Task: estimate the r²SCAN+DMFT at 600 K with no U on the anions result for VO2(B) in C2/m.
Answer: optical spectral weight ratio SW_DMFT/SW_band (0.5 eV cutoff) 40 %, T_vis of a 10 nm metal film from DMFT 80 %, DMFT-calculated solar-weighted absorptance of the optically smooth metal 77 %, DMFT absorption coefficient at 633 nm 14.0 per μm, R(633 nm) from DMFT 15 % and PM-state gap in the DMFT optical-response calculation 0.0 eV
Experiment gives it a band gap of 0.6 eV (give or take 0.1, in a phase that strain holds, at an unstated temperature, by infrared spectroscopy and ellipsometry, on a twinned crystal).